First-principles data

## body-centered tetragonal indium
r²SCAN results
gap spread: 36 %
London penetration depth: 27 nm
coherence length: 230 nm
Sommerfeld coefficient with phonon enhancement: 2.0 mJ/(K² mol of formula units)
states of both spins at Fermi level: 0.40 per eV per atom
plasma energy: 10.6 eV
measured: Sommerfeld coefficient = 1.69 mJ/(mol K²) (body-centered tetragonal), plasma energy = 10.9 eV (unrestricted Drude plus two-Lorentz fit)

## V (Im-3m)
r²SCAN results
gap spread: 11 %
London penetration depth: 40 nm
coherence length: 6.9 nm
Sommerfeld coefficient with phonon enhancement: 11 mJ/(K² mol of formula units)
states of both spins at Fermi level: 1.65 per eV per atom
plasma energy: 8.2 eV
measured: Sommerfeld coefficient = 9 mJ/(mol K²), plasma energy = 4.92 eV (from infrared Drude fit, optical)